DFT results

compound & symmetry & functional & result & observed \\
\hline
PtGa2 on a β-Ga2O3(100) substrate & - & r²SCAN & γ_int 1.07 J m-2 & - \\
Ag4SeF2 & I4/mmm & M06-SX & calculated bandgap energy 2.13 eV & - \\
Zr2MnRu5B2 & P4/mbm & r²SCAN & net magnetization 0.25 Bohr magnetons per atom & - \\
CaAl2O(BO3)2 & R32 & r²SCAN & slope of Eg versus pressure 31.5 meV/GPa; calculated change in band gap per unit volumetric strain -3.36 eV; calculated direct band gap deformation potential ∂Eg,dir/∂ln V -3.45 eV; inverse volume compressibility 107 GPa & - \\
CaScTe2 & R-3m & r2SCAN+rVV10 & EFG tensor eigenvalue Vzz for Ca -0.09 ×10²¹ V/m²; η of the EFG at Ca 0.00; magnitude of e²qQ/h at the Ca site 0.084 MHz; highest ν_NQR(Ca) 0.018 MHz; EFG tensor eigenvalue Vzz for Sc -0.37 ×10²¹ V/m²; η of the EFG at Sc 0.00 & - \\
Pb4V2O4(Se2O5)(SeO3)4 & Fdd2 & r2SCANh & unit cell dimension a 12.304 Å; unit-cell edge length b 25.003 Å; c lattice constant 13.080 Å & a = 12.215, b = 25.029, c = 13.015 Å (296 K, diffraction, on the paper's own axes) \\
Rh2Pt8Zn & C2/m & r²SCAN & cell volume per atom 14.8 A^3/atom & - \\
TiMo2 & I4/mmm & r²SCAN & bulk modulus B0 203 GPa & - \\
Gd4O4Se3 & Amm2 & r²SCAN & net magnetization 0.00 Bohr magnetons per atom & - \\
orthorhombic Ag2Se & - & r²SCAN & ρ 8.12 g/cm3; energy relative to the most stable decomposition products -60 meV/atom; cohesive energy per atom 2.89 eV per atom; DOS(EF) 0.02 per eV per atom & density 8.216 g/cm³ (288 K), cohesive energy 2.91 eV per atom (heats of formation) \\
Co2Al3 & I4/mmm & r²SCAN & shear modulus G 101 GPa; Young's modulus (Y) 251 GPa & - \\
YbBO3 & R-3c & r2SCAN shifted to the HSE06 gap & long-wavelength refractive index 1.73; ε∞ 2.99; 589 nm refractive index 1.75; optical anisotropy Δn in the long-wavelength limit 0.069; double refraction for 589 nm light 0.075; Abbe number 52 & YbBO3 (phase not stated): refractive index 1.812 (at 589 nm, middle principal value) \\